Calculations on Mo2NiCo (space group No. 123) with DFT-PBEsol (remark: doubtful; without LO-TO splitting) yield a highest Γ-point phonon frequency of 250 cm-1.
With DFT-r2SCAN, we obtain for NiAuSn4 (space group No. 14) an ωp of 4.18 eV, an RMS Fermi velocity of 6.56 ×10⁵ m/s, an electrical resistivity times electron MFP of 20.1 ×10⁻¹⁶ Ω m², an ωp,min of 3.60 eV, a maximum plasma energy ħω_p of 4.97 eV and a ρλ along the most favorable axis of 15.5 ×10⁻¹⁶ Ω m².
With r2SCAN+D4, we obtain for r-BN a volume per atom of 8.9 Å3/atom. Experiment gives BN (F-43m) a volume of 5.91 Å³/atom (diffraction).
With DFT-r2SCAN, we obtain for TiZn2Ge (space group P4/mmm) (on the lattice of HfZn2Ge) a ρ0λ within the basal plane of 13.72 10⁻¹⁶ Ω m² and an out-of-plane (c-axis) ρλ product of 16.27 10⁻¹⁶ Ω m².
Calculations on a Cu2In2Te3S(110) slab (space group No. 5) (Te-terminated, with In beneath, from the bulk band edges) with DFT-HSE06 yield a VBM depth below vacuum of 5.25 eV.
With DFT-PBEsol, we obtain for Cs2MgSiS4 (space group No. 121) a calculated bandgap energy of 3.35 eV.
Calculations on Pt2RhSb (space group No. 65) with DFT-r2SCAN yield a 5p-projected electron count per Sb site in the occupied bands of 3.0 and a band center ε_5p − EF of occupied Sb states of -5.64 eV.
With r2SCAN+rVV10, we obtain for C18H4F10O6 (space group No. 41) an average partial charge on carbon by Bader partitioning of 0.73 e, an average partial charge on hydrogen by Bader partitioning of 0.12 e, an average partial charge on oxygen by Bader partitioning of -1.17 e and an average partial charge on fluorine by Bader partitioning of -0.66 e.
With DFT-r2SCAN, we obtain for CaHf(PO4)2 (space group P-3m1) a 5d-projected electron count per Hf site in the occupied bands of 1.7, a VBM-referenced center of mass of the occupied Hf 5d partial DOS of -4.57 eV, a 3p-projected electron count per P site in the occupied bands of 1.0, a VBM-referenced center of mass of the occupied P 3p partial DOS of -5.09 eV, a 2p-projected electron count per O site in the occupied bands of 5.0 and a VBM-referenced center of mass of the occupied O 2p partial DOS of -2.82 eV.
With the learned potential PET-OMat, at its own relaxed structure and not DFT's, we obtain for Sm4Ni3C (space group C2/m) an equilibrium volume predicted by a machine-learned interatomic potential of 20.53 Å3/atom, a formation energy from a machine learning potential at its own optimized geometries of -0.227 eV/atom and a machine-learned force field energy above the hull of competing phases at MLFF-optimised geometries of 107 meV atom⁻¹.
With r2SCAN+U+rVV10, we obtain for KSrCrCl6 (space group P-31c) a magnitude of the Sr quadrupole coupling constant of 33.9 MHz, a max. NQR freq. (Sr) of 5.65 MHz, a principal EFG component Vzz at the Cr site of -0.172 ×10²¹ V/m², an electric field gradient asymmetry η at the chromium nucleus of 0.00, a magnitude of the Cr quadrupole coupling constant of 0.625 MHz and a max. NQR freq. (Cr) of 0.312 MHz.
With r2SCAN+rVV10, we obtain for Zn2GeTe4 (space group No. 121) (for T = 300 K) a median phonon mean free path for heat conduction of 83 nm, a median group speed of heat-conducting phonon modes of 1.7 km/s and a median τ of heat-carrying phonons of 47 ps.
Calculations on Fr2PoS2 (space group Cmc21) with r2SCAN+rVV10 yield a volume per atom of 36.9 Å3/atom.
Calculations on a Ruddlesden-Popper Sr2SnO4(101) slab (space group No. 139) with DFT-r2SCAN yield a specific surface energy of 1.15 J/m².
Calculations on a Cu8Mg4Ge4NTe15(30-1) slab (space group No. 8) with DFT-r2SCAN yield a specific surface energy of 0.39 J/m².
With DFT-HSE06, we obtain for a two-dimensional structure of USbAsO6 (both in-plane lattice constants changed by +1%) a mean nearest-neighbor separation of 1.825 Å, a vertical height h between the lowest and highest atoms of 3.312 Å, a min. U–1NN distance of 1.746 Å and a largest U–ligand distance in the first coordination shell of 1.756 Å.
With optB86b-vdW, we obtain for YScAsSe (space group No. 160) a near-Fermi-level density of states (DOS, window half-width ≈ 0.4 eV) of 0.472 states/eV per atom.
With r2SCAN+U+rVV10 and HSE06, we obtain for MnInF3 (space group No. 2) a frequency of the strongest IR mode of 284 cm-1, an integrated molar absorption coefficient of the strongest IR band of 339 km/mol, a total IR intensity of 1588 km/mol and a maximum polar-mode LO frequency ωLO of 421 cm-1.
With r2SCAN+rVV10, we obtain for TlYTe2 (space group No. 166) (remark: without LO-TO splitting) a highest Γ-point phonon frequency of 178 cm-1.
Calculations on Na2AuZn3 (space group R-3m) with DFT-r2SCAN yield a calculated band gap including spin-orbit coupling of 0.00 eV.
With DFT-r2SCAN, we obtain for CaY2O4 (space group No. 227) an electron DOS effective mass of 1.2 m0, an electron effective density of states (Nc) at 300 K of 3.3e+19 per cm³, an energy difference between the first and second conduction bands of 0.00 eV, an effective hole mass of 2.0 m0, an effective hole mass for density of states calculations of 8.5 m0 and a NV (300 K) of 6.2e+20 per cm³.
Calculations on MgMnSe2 (space group No. 115) (ε_biax = +1% in the (001) plane) with TASK yield an electron band mass of 1.49 m0.
Calculations on Zn2STe (space group No. 156) (ε_biax = -2.4% in the (11-20) plane) with PET-OMat-S (machine-learned potential) yield a lowest ω_opt(Γ) (< 0 if imaginary) of 27.22 cm-1.
With r2SCAN+rVV10, we obtain for a SiTe2(110) slab (space group No. 72) (Te-terminated, with Te and 2 Si beneath, from the bulk band edges) a surface EA of 4.79 eV.